Calculated properties

* Ge26Te39Se35 glass (at.%): r²SCAN+rVV10 (remark: a learned potential made the glass; its conductivities tend to be high) k_min(300 K) in the Cahill-Pohl model 0.25 W/mK, high-temperature minimum thermal conductivity (Cahill model) 0.25 W/mK, longitudinal sound velocity 2.20 km s⁻¹, transverse sound speed cT 1.21 km s⁻¹
* InB3O6 in C2: r2SCAN average QTAIM charge of In 2.06 e, average QTAIM charge of B 2.43 e, average QTAIM charge of O -1.56 e
* BaBiO(AsO4) in P-1: r2SCAN n(Ba 5p) per atom summed over filled states 5.9, occupied Ba 5p band center relative to the valence band maximum -10.24 eV, n(Bi 6s) per atom summed over filled states 1.7, occupied Bi 6s band center relative to the valence band maximum -7.81 eV, n(Bi 6p) per atom summed over filled states 1.4, occupied Bi 6p band center relative to the valence band maximum -3.02 eV
* molybdenum disulphide (MoS2) in P63/mmc, molybdenum-site nickel (Ni_Mo), defect formation energy minimized over growth conditions: r²SCAN+rVV10 with HSE06 band edges (remark: The perfect crystal gains by a distortion that a defect or a carrier set off in another calculation, so it is probably unstable at 0 K, and these numbers are for the undistorted form) defect formation enthalpy with the Fermi energy at midgap 3.00 eV
* C4H8N2O in P21/c: r²SCAN+rVV10 stiffness matrix element C46 -5.8 GPa
* Li2MgSbS4 in Imma: r2SCAN volume-normalized absorption cross section of a small nanosphere in water (400–700 nm) 5.0 μm²/μm³, volume-normalized absorption cross section of a small nanosphere in water (700–1350 nm) 2.4 μm²/μm³
* AgFeF5 in C2/c, at 300 K: r²SCAN+U 50% thermal conductivity accumulation frequency 74 cm-1, 90% thermal conductivity accumulation frequency 341 cm-1
* YCu2Ge2 in I4/mmm: r2SCAN avg. imaginary dielectric constant from band-to-band transitions (800–2500 nm) 27.4, ⟨σ_abs⟩/V over the 700–1350 nm band for a small sphere in H₂O 5.7 μm² per μm³, ⟨σ_abs⟩/V over the 400–700 nm band for a small sphere in H₂O 16.3 μm² per μm³
* Nb3B3C in Cmcm: r²SCAN+rVV10 mean atomic volume 10.4 Å^3/atom; vs expt.: volume = 10.47 Å³/atom (diffraction)
* CaMoO3 in C2/c: r²SCAN+U average QTAIM charge of Ca 1.61 e, average QTAIM charge of Mo 2.32 e, average QTAIM charge of O -1.31 e
* Ga5P4As in I-4m2: PBEsol (remark: without LO-TO splitting) top zone-centre optical mode 378 cm-1
* TaCo5Ga4 in P4/mmm: r2SCAN slope of ln(magnetic moment) vs. ln(volume) 2.67, K 174 GPa